{"compound": "trigonal TiTa₃Al₂C₂", "space_group": "P3m1", "system": "on the lattice of TiW3Al2C2", "method": "GGA-PBEsol", "electron-phonon resistivity at 300 K [micro-ohm cm]": 16.5}
{"compound": "orthorhombic ScZr", "space_group": "Pmma", "method": "r²SCAN", "formation energy per atom [eV per atom]": 0.01}
{"compound": "half-Heusler YNiSb", "method": "GGA-PBEsol", "bulk modulus [GPa]": 101}
{"compound": "trigonal YAlN₂", "space_group": "P3m1", "method": "PBEsol on HSE06 bands+SOC", "isotropic average of the electron mobility at T = 300 K [cm² V⁻¹ s⁻¹]": 357.1, "μn (⊥ c, T = 300 K) [cm² V⁻¹ s⁻¹]": 401.4, "electron mobility (∥ c, 300 K) [cm² V⁻¹ s⁻¹]": 268.3, "electron mobility (strain-plane average, 300 K) [cm² V⁻¹ s⁻¹]": 401.4, "μn (300 K, normal to strain plane) [cm² V⁻¹ s⁻¹]": 268.3}
{"compound": "hexagonal Ta₄AlC₃", "space_group": "P6₃/mmc", "method": "r²SCAN", "mass density [g cm⁻³]": 12.78, "decomposition energy ΔEd (compound minus competing phases) [meV/atom]": 2, "cohesive energy of the solid [eV per atom]": 7.94, "electronic DOS g(EF) [per eV per atom]": 0.35, "lab value": "density = 13.36 g/cm³ (β, 413 MAX phase, theoretical density from lattice parameters)"}
{"compound": "trigonal CaGaSiH", "space_group": "P3m1", "method": "PET-OMAD-S (machine-learned potential)", "atomic volume [A^3/atom]": 16.4, "lab value": "volume = 17.26 Å³/atom (diffraction)"}
{"compound": "1T-HfS2", "space_group": "P-3m1", "system": "sheet, 4 layers", "method": "r²SCAN+rVV10", "cleaving energy [J m-2]": 0.31}
{"compound": "tetragonal BaHfN₂", "space_group": "P4/nmm", "method": "r²SCAN", "ion-clamped dielectric constant": 6.50, "lowest optical phonon frequency at Γ [cm-1]": 71, "maximum phonon frequency ω_max at Γ (with NAC) [cm-1]": 748, "mean wavenumber of the polar vibrational modes [cm-1]": 98}
{"compound": "MnIr2NiAl4", "space_group": "Cmmm", "method": "RPBE", "net spin moment [μB/atom]": 0.14}
{"compound": "orthorhombic CaIn₇Sn", "space_group": "Fmm2", "system": "wavelength: 633, thickness: 10", "method": "GGA-PBEsol", "smallest principal plasma frequency ħω_p [eV]": 5.88, "R(633 nm) [%]": 84, "−ε1/ε2 at 633 nm": 1.69, "color coordinate L*": 93, "CIE a*": 0.00, "b* (yellowness/blueness)": 1}
{"compound": "MgSc2S4", "space_group": "P-3m1", "method": "r²SCAN", "calculated bandgap [eV]": 1.96, "lab value": "MgSc2S4 (Fd-3m): band gap = 3.0 eV (powder, 300 K, optical)"}
{"compound": "cubic tantalum dihydride (TaH₂)", "space_group": "Fm3̄m", "method": "r²SCAN", "formation energy per atom [eV per atom]": -0.11}
{"compound": "trigonal RbKPdC₂", "space_group": "P3m1", "method": "r²SCAN", "mass density [g cm⁻³]": 3.36, "decomposition energy ΔEd (compound minus competing phases) [meV/atom]": 6, "cohesive energy of the solid [eV per atom]": 4.23}
{"compound": "tetragonal BaGe₂As₂", "space_group": "P4₂mc", "method": "r²SCAN", "static dielectric constant ε0": 19.9}
{"compound": "NaLi7Se4", "space_group": "P-43m", "method": "GGA-PBEsol", "static dielectric constant ε0": 8.2}
{"compound": "orthorhombic LiC", "space_group": "Immm", "system": "-0.8% biaxial strain in the (001) plane", "method": "PBE0", "calculated min. direct gap [eV]": 5.241}